We ran PBEsol on AgNa2NbO4 (I-42m, no. 121) and found that its K0 is 56 GPa.

When lanthanum scandium borate (C2/c, no. 15) is calculated with r2SCAN, the single-crystal elastic constant C44 is 32.4 GPa, the single-crystal elastic constant C55 is 61.1 GPa, the single-crystal elastic constant C66 is 92.1 GPa, the single-crystal elastic constant C15 is 6.7 GPa, the single-crystal elastic constant C25 is 21.2 GPa and the single-crystal elastic constant C35 is 32.7 GPa.

When MoRh6V (P-6m2, no. 187) is calculated with r2SCAN, the theoretical Eg is 0.0 eV.

When Mg2(Se2O5)(SeO3) (P-1) is calculated with r2SCAN shifted to the HSE06 gap, the n(0) is 1.86, the ε∞ is 3.48, the RI at 589 nm is 1.90, the long-wavelength birefringence is 0.162, the birefringence at a wavelength of 589 nm is 0.179 and the Abbe no. is 35.

We ran r2SCAN+rVV10 on glassy germanium-arsenic-tellurium-selenium (15 at.% Ge, 10 at.% As, 46 at.% Te and 29 at.% Se) (remark: a learned potential made the glass; its conductivities tend to be high) and found that its amorphous limit of thermal conductivity (Cahill–Pohl) at 300 K is 0.24 W/m-K, its high-temperature minimum thermal conductivity (Cahill model) is 0.24 W/m-K, its longitudinal sound velocity is 2.14 km/s and its transverse elastic wave velocity is 1.15 km/s.

We ran r2SCAN on monoclinic gallium sesquioxide and found that its mass-specific heat capacity at 300 K is 0.492 J g⁻¹ K⁻¹.

We ran r2SCAN+U+rVV10 on Cl5I2K3Mn2 (I4/mmm, no. 139) and found that its density-of-states mass of conduction electrons is 4.7 mₑ, its effective density of states in the conduction band at 300 K is 2.5e+20 per cm³, its separation between the lowest conduction band and the next one of the same spin is 0.00 eV, its effective hole mass is 3.4 mₑ, its hole density-of-states effective mass is 4.5 mₑ and its valence band effective density of states Nv at 300 K is 2.4e+20 per cm³.

When HgTe4Zn3 (Pmn21, no. 31) is calculated with r2SCAN, the cell volume per atom is 30 A^3/atom.

We ran MACE-MPA-0 (machine-learned potential) on Fe2Pt7 (P-31m, no. 162) and found that its lowest zone-center optical phonon frequency (negative if imaginary) is 60.69 1/cm.

We ran r2SCAN on Cu2HgGeSe2S2 (Fmm2) and found that its absolute value of the nuclear quadrupole coupling constant of germanium is 4.30 MHz, its maximum germanium nuclear quadrupole resonance (NQR) frequency is 0.715 MHz, its selenium electric field gradient (Vzz) is 25.6 ×10²¹ V/m², its Se quadrupolar asymmetry parameter ηQ is 0.82, its sulfur electric field gradient (Vzz) is 11.2 ×10²¹ V/m² and its S quadrupolar asymmetry parameter ηQ is 0.22.

When SnAsSe (Pnna) is calculated with PET-OMat-S+D3(BJ) (machine-learned potential), the modulus of rigidity (Hill average) is 13.63 GPa, the aggregate Young's modulus Y (VRH) is 34.67 GPa, the maximum phonon frequency at Γ (simulation cell) is 252.2 1/cm and the Poisson's ratio (Voigt–Reuss–Hill average) is 0.271.

We ran r2SCAN+rVV10 on Ba2Ni (P63mc, no. 186) and found that its exfoliation energy per unit area is 33.6 meV/Å^2, its energy of exfoliation is 191 meV atom⁻¹, its density of states D(EF) of the free-standing layer is 1.03 per eV per atom, its single-layer work function Φ is 2.39 eV and its geometric thickness of one layer (without vdW radii) is 3.23 Å.

As measured, Eu3Fe5O12 (Ia-3d) has a = 12.498 Å (garnet). When Eu3Fe5O12 (Ia-3d) is calculated with HSE06, the cell length a is 12.483 Å.

We ran r2SCAN on C15 NpRu2 and found that its magnetization M is 0.8 μB per atom.

When Ir3Ti5 (P63/mcm, no. 193) is calculated with r2SCAN, the average QTAIM charge of Ti is 1.31 e and the average QTAIM charge of Ir is -2.19 e.

We ran r2SCAN on Cu2HfSSe2 (C2/m, no. 12) (uniaxial strain ε = -1.2% along [010]) and found that its theoretical Eg is 0.7 eV.

When AlCs3Ge2O7 (C2/c, no. 15) is calculated with r2SCAN, the u_rms(Cs) along a at 298 K is 0.140 Å, the u_rms(Cs) along b at 298 K is 0.148 Å, the root-mean-square displacement of cesium along the c axis at 298 K is 0.147 Å, the u_rms(Al) along a at 298 K is 0.108 Å, the u_rms(Al) along b at 298 K is 0.099 Å and the root-mean-square displacement of aluminum along the c axis at 298 K is 0.094 Å.

We ran r2SCAN on CrNpO8Tl2 (Cmmm, no. 65) and found that its hole mass parallel to the c-axis is 2.3 mₑ, its effective hole mass parallel to a is 2.8 mₑ and its hole effective mass along the b axis is 8.6 mₑ.

When the (130) surface of Co3Ga2Ge (Cmmm) (ending in half a plane of Ga2Ge over 3 Co) is calculated with r2SCAN, the WF is 4.4 eV.

We ran r2SCAN on C3CdKN3O3 (Pnma, no. 62) and found that its density-of-states mass of conduction electrons is 0.78 mₑ, its effective density of states in the conduction band at 300 K is 1.7e+19 per cm³, its energy separation between the two lowest conduction bands is 0.06 eV, its effective hole mass is 19 mₑ, its hole density-of-states effective mass is 20 mₑ and its valence band effective density of states Nv at 300 K is 2.2e+21 per cm³.

When CNaO3Tl (C2/m, no. 12) is calculated with r2SCAN, the ΔE_hull is 21 meV atom⁻¹, the cohesive energy of the solid is 4.75 eV atom⁻¹, the D_calc is 5.64 g cm⁻³ and the formation energy with SOC is -1.505 eV atom⁻¹.

We ran r2SCAN on CsO8S2Sc (P-3m1, no. 164) (remark: doubtful) and found that its directionally averaged hole effective mass (harmonic mean) is 3.176 mₑ.

Measurements on ZnAs (Pbca) find a band gap of 0.9 eV (diffuse reflectance). We ran r2SCAN with independent particles and HSE06's gap, where absorption reaches 1 per μm on orthorhombic zinc monoarsenide (r2SCAN-optimized structure) (remark: by direct transitions alone, 0.50 eV above the indirect gap) and found that its theoretical optical band gap is 1.40 eV.

We ran r2SCAN+rVV10 with HSE06 band edges on Se_Sn in Mg4Se6Sn (Cc, no. 9) (under the most favorable growth conditions for the defect) and found that its E_f(q = +2, EF = E_VBM) is -0.91 eV, its E_f(q = +1, EF = E_VBM) is 0.33 eV, its E_f(q = 0, EF = E_VBM) is 1.36 eV, its E_f(q = -1, EF = E_VBM) is 3.31 eV and its E_f(q = -2, EF = E_VBM) is 5.26 eV.

When a Pt2Ge3(100)/NaMgAs(101) Schottky contact is calculated with r2SCAN+rVV10 with HSE06 band edges (remark: this method failed a lab check: a barrier's change between two metals on one substrate), the Schottky barrier to the conduction band is 0.81 eV and the Schottky barrier to the valence band is 0.94 eV.

We ran r2SCAN+rVV10 on AgIn5Se8 (P-42m) and found that its average vibrational frequency of the silver atoms is 73 1/cm, its average vibrational frequency of the indium atoms is 122 1/cm and its average vibrational frequency of the selenium atoms is 143 1/cm.

We ran RPBE on the (114) facet of In12La3Zr (P4/mmm, no. 123) and found that its RPBE E_ads(N2, molecular) is -0.46 eV.

We ran r2SCAN+rVV10 on Br5SbSr4 (Immm, no. 71) and found that its effective hole mass parallel to a is 0.29 mₑ, its hole effective mass along the b axis is 3.3 mₑ and its hole mass parallel to the c-axis is 14 mₑ.

We ran HSE06 on C4SiTa2W (P3m1, no. 156) (-0.8% equibiaxial strain in (0001)) and found that its lowest zone-center optical phonon frequency (negative if imaginary) is 57.10 1/cm.

We ran r2SCAN+rVV10 on PtSe3Te4Y8 (R-3m, no. 166) and found that its cell volume per atom is 27 A^3/atom.

When AgAu2In2Sn (P-4m2, no. 115) is calculated with HSE06, the cell volume per atom is 23 A^3/atom.

When Ta3Ti2W2 (C2/m, no. 12) is calculated with r2SCAN, the heat of formation is 0.0 eV atom⁻¹.